DFT results

Calculations on the (100) face of PdNi₄Cu₄ (No. 139) (t_film = 7.6 Å) with DFT-r2SCAN yield a density of states N(E) averaged over approximately E_F ± 0.2 eV of 0.734 states/eV per atom, a spin polarization near E_F of -60.21 % and a largest atomic spin magnetic moment of 0.848 μ_B.

Calculations on TaCo2Al (Fm-3m) (+1% biaxial strain in the (001) plane, other dimensions held) with PBEsol+SOC yield a density of states N(E) averaged over approximately E_F ± 0.2 eV of 0.447 states/eV per atom, a largest atomic spin magnetic moment of 0.981 μ_B and a maximum absolute local orbital moment of 0.056 μ_B. As measured, unstrained TaCo2Al (Fm-3m) has an ordered moment of 0.75 μB (for Co).

With MS1, we obtain for MgSc₂Hf (No. 123) a density of states N(E) averaged over approximately E_F ± 0.2 eV of 0.900 states/eV per atom and a mean Fermi speed of 2.556 10⁵ m/s.

Calculations on Au3Cu3Ga2 (Pmmm) with r2SCAN+SOC yield a density of states N(E) averaged over approximately E_F ± 0.2 eV of 0.275 states/eV per atom.

With DFT-r2SCAN, we obtain for Ir₂Rh₃Pt₂ (No. 12) a density of states N(E) averaged over approximately E_F ± 0.2 eV of 1.296 states/eV per atom.

Calculations on SrAgSi₃ (No. 107) ((110)-plane biaxial strain: +2.4%, cell clamped out of plane) with DFT-PBEsol yield a density of states N(E) averaged over approximately E_F ± 0.2 eV of 0.241 states/eV per atom, an energy relative to the unstrained structure of 11.74 meV atom⁻¹ and a mean biaxial stress (tension positive) of 3.864 GPa.

With DFT (LDA), we obtain for HfTa₃Nb₂C₃ (No. 156) (remark: doubtful) a density of states N(E) averaged over approximately E_F ± 0.2 eV of 0.511 states/eV per atom.

With SCAN+rVV10, we obtain for Hf₃Mn₂Pd (No. 123) (biaxially strained by +2% in the (110) plane) a density of states N(E) averaged over approximately E_F ± 0.2 eV of 0.292 states/eV per atom.

With r2SCAN+rVV10, we obtain for Zr₂Ni₄GaSb (No. 164) (uniaxial strain ∥ [11̄00]: +2%) a density of states N(E) averaged over approximately E_F ± 0.2 eV of 0.514 states/eV per atom.

Calculations on BaCdIn₃ (No. 119) (uniaxial strain ∥ [100]: +2%) with r2SCAN+SOC yield a density of states N(E) averaged over approximately E_F ± 0.2 eV of 0.344 states/eV per atom.

With DFT (LDA), we obtain for a 2D sheet of Ca₃Cu₂O₄Br₂ (No. 139) (2 layers thick) a density of states N(E) averaged over approximately E_F ± 0.2 eV of 0.148 states/eV per atom.

Calculations on the (110) face of Pt₃Ni (No. 47) (t_film = 8.8 Å) with EV93 yield a density of states N(E) averaged over approximately E_F ± 0.2 eV of 1.507 states/eV per atom, a spin polarization near E_F of -41.59 % and a largest atomic spin magnetic moment of 0.950 μ_B.

With DFT-r2SCAN, we obtain for Fe₃GeAl₂ (No. 123) (remark: doubtful: it relaxed to a cell whose proportions differ from the given one's by over 8%) a density of states N(E) averaged over approximately E_F ± 0.2 eV of 0.735 states/eV per atom, a spin polarization near E_F of -54.75 %, a C11 of 55.35 GPa, a C12 of 177.6 GPa, a C13 of 53.97 GPa and a C33 of 246.8 GPa.

With DFT-HSE06, we obtain for Mn₃Pt₂Ni₅ (No. 47) a density of states N(E) averaged over approximately E_F ± 0.2 eV of 0.204 states/eV per atom, a spin polarization near E_F of 2.26 % and a largest atomic spin magnetic moment of 4.027 μ_B.

With DFT-r2SCAN, we obtain for the (110) face of Li₂NiIn (No. 216) (t_film = 10.8 Å) a density of states N(E) averaged over approximately E_F ± 0.2 eV of 0.453 states/eV per atom.

Calculations on NbVW (No. 129) with DFT-HSE06 yield a density of states N(E) averaged over approximately E_F ± 0.2 eV of 0.843 states/eV per atom.